DFT results

| Compound | Symmetry | System | Method | Remark | Result | experimental value |
|---|---|---|---|---|---|---|
| LaTiAs₂ | R-3m, #166 | - | DFT (PBEsol) | - | lowest optical phonon at the zone centre (negative if imaginary) 128.6 cm⁻¹; resistivity from phonons at 300 K (in the basal plane) 37.57 μΩ cm; resistivity from phonons at 300 K (along c) 28.19 μΩ cm; electron-phonon coupling constant λ 0.334; electrons' mean free path at 300 K 4.995 nm | - |
| Cr3FeCo4 | I4/mmm | - | r2SCAN meta-GGA | - | log moment slope with log volume 1.24; hydrostatic bulk modulus 140 GPa | - |
| CaAgSb2 | P4/nmm | - | r2SCAN+rVV10 | - | unscreened plasma energy of free electrons 4.52 eV; least unscreened plasma energy over polarisations 3.56 eV; lowest plasmon 2.56 eV; width of clear window above plasmon 0.00 eV; plasmonic quality −ε1/ε2 at 633 nm 1.9; sunlight absorbed by an opaque piece 33 % | - |
| TaNbNiPd | P4mm, #99 | - | r2SCAN meta-GGA | - | quadrupole coupling size (Nb) 14.7 MHz; highest NQR line (Nb) 2.44 MHz; field gradient Vzz (Ni) -3.82 ×10²¹ V/m²; field gradient's asymmetry (Ni) 0.00; quadrupole coupling size (Ni) 15.0 MHz; highest NQR line (Ni) 7.49 MHz | - |
| Ba6PuO8 | Fm-3m | - | HSE06 hybrid DFT | - | calculated band gap 3.22 eV | - |
| AuInSb | R-3m, #166 | - | HSE06 hybrid DFT | - | formation energy -0.10 eV per atom | - |
| PbZrO₃ | P4mm, #99 | hole-type charge carriers | HSE06 + spin-orbit coupling | - | Seebeck coefficient at 600 K (doping 1e+18 per cm³) 588 μV/K; Seebeck coefficient at 600 K (doping 1e+19 per cm³) 391 μV/K; Seebeck coefficient at 600 K (doping 1e+20 per cm³) 202 μV/K; Seebeck coefficient at 600 K (doping 1e+21 per cm³) 69 μV/K | - |
| MnPd₂Zn | I4/mmm, #139 | - | r2SCAN meta-GGA | - | volume 14.3 Å³ per atom | - |
| Zr₂Be₂Tl | Cmmm, #65 | - | r2SCAN meta-GGA | - | states at Fermi level with spin-orbit coupling 0.47 per eV per atom | - |
| KBiSe2 | R-3m | - | DFT (PBE) | - | lattice constant a 4.316 Å; lattice constant c 23.266 Å | a = 4.264, c = 23.029 Å (298 K, synchrotron powder diffraction) |
| K₃NaNp₂O₆ | C2/c, #15 | - | HSE06 hybrid DFT | - | calculated least direct gap 3.37 eV | - |
| Ag₆TaVS₈ | P-4m2, #115 | - | r2SCAN and r2SCAN+rVV10 | signs depend on the cell's orientation | ions' part of the Pockels coefficient (r13) -0.24 pm/V; ions' part of the Pockels coefficient (r51) -0.20 pm/V | - |
| tetragonal spinel CuCr₂O₄ (001) | - | top layer half a layer of Cu, then Cr₂O₄ | r2SCAN meta-GGA | - | work function 4.83 eV | - |
| YCo₃H₂ | R-3m, #166 | - | r2SCAN meta-GGA | - | nearest neighbours (Co–H) 1.67 Å; nearest neighbours (Co–Co) 2.33 Å; nearest neighbours (Y–H) 2.41 Å; nearest neighbours (Y–Co) 2.85 Å | - |
| NaZnGaF₆ | P-31c, #163 | - | r2SCAN shifted to the HSE06 gap | - | refractive index at 589 nm (across c) 1.43; refractive index at 589 nm (along c) 1.40 | - |
| amorphous Si45Te55 | - | - | r2SCAN+rVV10 | a learned potential made the glass | electronic dielectric constant 9.37; static dielectric constant 11.9 | - |